Simulation summary

hcp La by DFT (r2SCAN) => volume 38.0 Å³ per atom [expt.: La (Fm-3m): volume 37.30 Å³/atom (diffraction)]